Ni6Sr2B [Fm-3m]
functional: r²SCAN
formation energy: 0.1 eV per atom

InNi2Sc2 [P4/mbm]
functional: r²SCAN
V_zz at the Sc nucleus: 2.72 ×10²¹ V/m²
(V_xx − V_yy)/V_zz at the Sc site: 0.14
Sc quadrupolar coupling constant C_Q (absolute value): 14.5 MHz
highest Sc NQR frequency: 3.10 MHz
V_zz at the Ni nucleus: 7.15 ×10²¹ V/m²
(V_xx − V_yy)/V_zz at the Ni site: 0.27

PtNiCo6 [P-6m2], double counting: fixed, bands: pbesol, kelvin: 600
functional: PBEsol+DMFT at 600 K with a fixed double counting
magnetic-ion contribution to the states at the poorer edge of the DMFT gap (0 if there is no gap or a wide band sets it): 0.00 %
site-averaged persistent magnetic moment μ_Co in DMFT: 0.89 μ_B

Au4Pt2Ca [I4/mmm]
functional: PBEsol
B_0: 156 GPa

In2TeSe2 [I4_1md]
functional: r²SCAN+rVV10
B_0: 18 GPa

cesium silver iron chloride double perovskite
functional: r²SCAN+U+rVV10
m_e*: 1.90 m_0

TiMoWC3 [P-6]
functional: BEEF-vdW
formation energy: -0.1 eV per atom

wurtzite indium(III) nitride [P6_3mc]
functional: revPBE+D3
shear modulus of a randomly oriented polycrystal: 50.8 GPa
polycrystalline Young's modulus E: 135 GPa
ν (polycrystalline): 0.324
elastic modulus C11: 202 GPa
elastic modulus C12: 100 GPa
elastic modulus C13: 82.9 GPa
expt.: C12 = 104 GPa (298 K); InN (P63mc): C11 = 225 GPa (film, grazing-incidence inelastic x-ray scattering), C13 = 108 GPa (film, grazing-incidence inelastic x-ray scattering)

ReAcPO [P4/nmm]
functional: r²SCAN
V_zz at the Ac nucleus: -7.90 ×10²¹ V/m²
(V_xx − V_yy)/V_zz at the Ac site: 0.00
V_zz at the Re nucleus: 24.0 ×10²¹ V/m²
(V_xx − V_yy)/V_zz at the Re site: 0.00
Re quadrupolar coupling constant C_Q (absolute value): 1126 MHz
highest Re NQR frequency: 338 MHz

Mg6TiO8 [Fm-3m], -0.75% uniaxial strain along [001]
functional: r²SCAN
lowest optical phonon frequency at Γ (imaginary shown as negative): 195.1 1/cm

Y8Sn3GeTe4 [R-3m]
functional: r²SCAN+rVV10
Te 5p partial density of states at the Fermi level per eV per Te atom: 0.058

SnCuAgTe3 [P2_1/m]
functional: r²SCAN+rVV10
formation energy: -0.1 eV per atom

RuAlInO6 [P-31c]
functional: r²SCAN
average Bader volume of In: 11.6 Å³
average Bader volume of Al: 3.1 Å³
average Bader volume of Ru: 9.3 Å³
average Bader volume of O: 12.2 Å³

CoPt3 [Pm-3m], +1.2% shear strain between [110] and [001]
functional: LDA
magnetic moment: 0.6 Bohr magnetons per atom
expt.: unstrained Co0.25Pt0.75 (Pm-3m): saturation moment per atom = 0.61 μB

CaCdO2 [Pnma]
functional: SCAN+rVV10
computed E_g^dir: 1.191 eV
expt.: Cd0.5Ca0.5O (alloy, Fm-3m): optical gap = 2.83 eV

TiSi2 on β-Ga2O3(010)
functional: r²SCAN with HSE06 band edges
remark: this method failed its lab check
electron injection barrier: 0.24 eV
hole injection barrier: 3.94 eV

GaAuRh2 [P4/mmm]
functional: r²SCAN
V/N: 15 Å³/atom

Mg24Er5 (100) surface [I-43m], terminated by 2 Mg, with 2 Er beneath
functional: r²SCAN
outward relaxation of surface Mg atoms relative to the slab center: 0.04 Å

Cr3MnCu2O8 [R-3m]
functional: r²SCAN+U
3d-projected electron count per Cu site in the occupied bands: 9.5
Cu 3d-band center vs. E_F (occupied states): -2.51 eV
3d-projected electron count per Mn site in the occupied bands: 4.8
Mn 3d-band center vs. E_F (occupied states): -5.26 eV
3d-projected electron count per Cr site in the occupied bands: 4.1
Cr 3d-band center vs. E_F (occupied states): -3.02 eV

Rh2NiTa2 [Cmc2_1]
functional: r²SCAN
V_zz at the Ni nucleus: 1.07 ×10²¹ V/m²
(V_xx − V_yy)/V_zz at the Ni site: 0.50
Ni quadrupolar coupling constant C_Q (absolute value): 4.20 MHz
highest Ni NQR frequency: 2.18 MHz

AgMg3Ca6 [P2_1/m]
functional: r²SCAN
V/N: 32 Å³/atom

Ga3PtCa3Si2 [P-62m]
functional: r²SCAN
real relative permittivity (n² − k²) at 633 nm: 5.0
absorptive part ε_2 of the complex permittivity for 633 nm light: 23

magnesium fluorosulfate [P-3], at 300 K
functional: r²SCAN+rVV10
constant-volume heat capacity: 2.05 MJ/(m³ K)
size of cubic forces relative to harmonic forces in per cent for classical thermal motion: 13

Ni2CaP2 [P4/nmm]
functional: r²SCAN
interband part of Im ε(ω) at a photon energy of 0.5 eV: 52
interband part of Im ε(ω) at a photon energy of 0.75 eV: 38
interband part of Im ε(ω) at a photon energy of 1 eV: 32
interband part of Im ε(ω) at a photon energy of 1.25 eV: 20
interband part of Im ε(ω) at a photon energy of 1.5 eV: 17
interband part of Im ε(ω) at a photon energy of 2 eV: 10

RuNiLaSrO6 [Pc]
functional: r²SCAN+U
4d-projected electron count per Ru site in the occupied bands: 5.6
VBM-referenced center of mass of the occupied Ru 4d partial DOS: -4.11 eV
2p-projected electron count per O site in the occupied bands: 5.0
VBM-referenced center of mass of the occupied O 2p partial DOS: -2.75 eV

ZnAu5 [P-62m]
functional: PBEsol
N(E) within ~0.2 eV of E_F: 0.279 states/eV per atom

Tc3MoTi2 [P4/mmm]
functional: r²SCAN
average Bader charge of Ti: 1.31 e
average Bader charge of Mo: 0.44 e
average Bader charge of Tc: -1.02 e

InZnON [Pmc2_1]
functional: r²SCAN with spin–orbit coupling
remark: The undoped crystal's own electrons and holes change the coefficient by 10 μV/K or more up to 10¹⁸ per cm³ at 300 K, up to 10¹⁹ at 600 K and up to 10²⁰ at 900 K, and the second set's often at heavier doping and lower temperature too. Those values, of which some even have their sign reversed, hang on the gap, and on giving electrons and holes the same relaxation time. r2SCAN usually makes a gap too narrow. HSE06 gives these bands a gap of 1.10 eV
undoped Seebeck coefficient at 300 K in the density-of-states scattering model: -236 μV/K
undoped Seebeck coefficient at 600 K in the density-of-states scattering model: -108 μV/K
undoped Seebeck coefficient at 900 K in the density-of-states scattering model: -76 μV/K

bismuthinite (Bi2S3) [Pnma], -3% uniaxial strain along [001]
functional: r²SCAN+D3(BJ)
longest Bi–neighbour distance in the first coordination sphere: 3.414 Å
average transverse strain: 0.864 %

NbTi3C2As2 [P3m1]
functional: r²SCAN
computed E_gap: 0.0 eV

ZnNi6Mn [P-6m2]
functional: r²SCAN
remark: metallic, and in good metals electrons carry most of the heat
B/G: 2.36
longitudinal elastic wave velocity (v_l): 5.73 km s⁻¹
transverse sound velocity: 2.98 km s⁻¹
Debye-averaged speed of sound: 3.34 km s⁻¹
T_Debye: 445 K
κ_L,min: 1.3 W/m-K

Zn2Pd2Mg7 [C2/m]
functional: r²SCAN
elastic modulus c44: 42.8 GPa
elastic modulus c55: 28.7 GPa
elastic modulus c66: 44.2 GPa
elastic modulus c15: -5.7 GPa
elastic modulus c25: 14.3 GPa
elastic modulus c35: -3.5 GPa